Calculated properties

- C₁₆H₁₆N₄OS (space group P-1): r2SCAN+rVV10 hole mass (at 6° from [110]) 5.8 m_e, hole mass (at 2° from [101]) 15 m_e, hole mass (at 22° from [1−1−1]) 42 m_e
- Cs₆PdSb₂ (space group R-3m): r2SCAN+rVV10 mean Bader basin volume (Cs) 41.7 Å³, mean Bader basin volume (Pd) 35.2 Å³, mean Bader basin volume (Sb) 56.1 Å³
- CsZn4BiAs2 (space group P4/mmm), +2% uniaxial strain along [001]: HISS energy relative to the unstrained cell 1.362 meV/atom, uniaxial stress, positive in tension 0.848 GPa
- LaSc₂Au₄Zn (space group R-3m): DFT-r2SCAN states at the Fermi level 0.58 per eV per atom
- CuAgGa2Br8 (space group C2): DFT-HSE06 theoretical smallest direct gap 3.454 eV
- Gd₃YO₆ (space group R-3): r2SCAN, at 300 K with vibrations volume at 300 K with vibrations by r2SCAN 15.72 Å³ per atom
- RbCoAlCl6 (space group C2): DFT-HSE06 theoretical band gap 4.36 eV
- Ti-terminated Ti₂AlC(0001)/Y(0001) interface: r2SCAN+rVV10 work of separation 3.11 J/m², work of adhesion (at most twice the metal's surface energy) 2.42 J/m², contact angle 0 degrees, spacing 2.85 Å
- Ti₃CO₂ (space group Fddd): DFT-r2SCAN mean Bader charge (Ti) 1.69 e, mean Bader charge (C) -2.11 e, mean Bader charge (O) -1.48 e
- CsAuTe₂Se(001) (space group C2/c), film 11.4 angstroms in thickness: DFT-r2SCAN theoretical band gap 1.18 eV
- TlBr2F (space group C2/m): r2SCAN+rVV10 (remark: elastically unstable) elastic constant (C44) 0.5 GPa, elastic constant (C55) 6.5 GPa, elastic constant (C66) 3.1 GPa, elastic constant (C15) 0.8 GPa, elastic constant (C25) -1.9 GPa, elastic constant (C35) 0.2 GPa
- KRh₂Se₄ (space group P2/m): r2SCAN+rVV10 colour CIELAB (L*) 67, colour CIELAB (a*) -2, colour CIELAB (b*) -3, colour CIELAB (C*) 4
- ScHf₂Pd₄Si₄ (space group Immm): DFT-r2SCAN colour CIELAB (L*) 75, colour CIELAB (a*) 1, colour CIELAB (b*) -2, colour CIELAB (C*) 3
- LiNd2IrO6 (space group P21/c): DFT-HSE06 (remark: 4f levels left out) theoretical band gap 1.55 eV
- V₂WGe₆ (space group C222): DFT-r2SCAN field gradient Vzz (V) 0.95 ×10²¹ V/m², field gradient's asymmetry (V) 0.43, quadrupole coupling size (V) 1.19 MHz, highest NQR line (V) 0.250 MHz, field gradient Vzz (W) 3.22 ×10²¹ V/m², field gradient's asymmetry (W) 0.42
- Zr5Bi3 (space group P63/mcm): DFT-r2SCAN theoretical band gap 0.00 eV
- Ag₃TeS₃ (space group P2₁/m), neutral antisite Te on the Ag sublattice (Te_Ag) (5-fold site), 28-atom supercell, elemental reference states: DFT-HSE06 (remark: doubtful: it includes the strain energy of another functional's geometry) defect formation energy 1.26 eV
- Ti₄Nb₂C₃S₃ (space group C2/c): DFT-r2SCAN energy of formation -1.29 eV per atom
- CdGa₂SnAs₄ (space group I-42m): r2SCAN+rVV10 volume 25.1 Å³ per atom
- TaNi3Se4 (space group P-43m): DFT-r2SCAN bulk modulus 44 GPa
- diyttrium tritelluride (Y₂Te₃) (space group R-3): r2SCAN+rVV10 volume 35.5 Å³ per atom
- Ca₂MgAsSb (space group Cmc2₁): DFT-r2SCAN energy of formation -1.17 eV per atom
- cadmium(II) telluride (CdTe) (space group Pnma): r2SCAN+rVV10 nearest neighbours (Cd–Te) 2.81 Å
- Tb₂PdAl₄Ge₂(114) (space group I4/mmm): DFT-r2SCAN surface energy 1.11 J/m²
- K2C2O4·H2O (space group C2/c): DFT-r2SCAN energy of formation -1.51 eV per atom [measured: formation enthalpy = -1646 kJ/mol for K2C2H2O5 (powder, 298.15 K, solution calorimetry)]
- BaAcMnS4 (space group Cmcm): DFT-r2SCAN resistivity times mean free path along worst axis 229 ×10⁻¹⁶ Ω m², spin polarisation of current 100 %
- Li₂BeI₄ (space group I-42m): r2SCAN+rVV10 hole mass (in the ab plane) 2.8 m_e, hole mass (along c) 3.5 m_e
- MgPt2Zn2Ga2 (space group R-3m): DFT-r2SCAN interband ε2 (3 eV) 11, interband ε2 (5 eV) 5.9
- CrAsSe3 (space group Pnma): r2SCAN+rVV10 mean on site force constant (Cr) 174 N/m, mean on site force constant (As) 115 N/m, mean on site force constant (Se) 120 N/m
- K2LiV5O14·5H2O (space group P-1): r2SCAN shifted to the HSE06 gap onset of direct absorption at 1 per μm 3.74 eV, theoretical onset above band gap 0.00 eV, onset of direct absorption at 10 per μm 3.83 eV, direct absorption at 589 nm 0.00 per μm, efficiency of an ideal solar cell 0.5 μm thick by direct absorption 0.4 %
- PdCuAs₆ (space group C2/m): DFT-r2SCAN resistivity times mean free path along worst axis 25.4 ×10⁻¹⁶ Ω m²
- NaSbO₃/SrGeO₃ heterojunction, pseudomorphic on NaSbO₃(001): a dielectric-dependent hybrid with spin–orbit coupling hole barrier from the first layer into the second -1.012 eV, theoretical first layer's gap 3.815 eV, theoretical second layer's gap 2.413 eV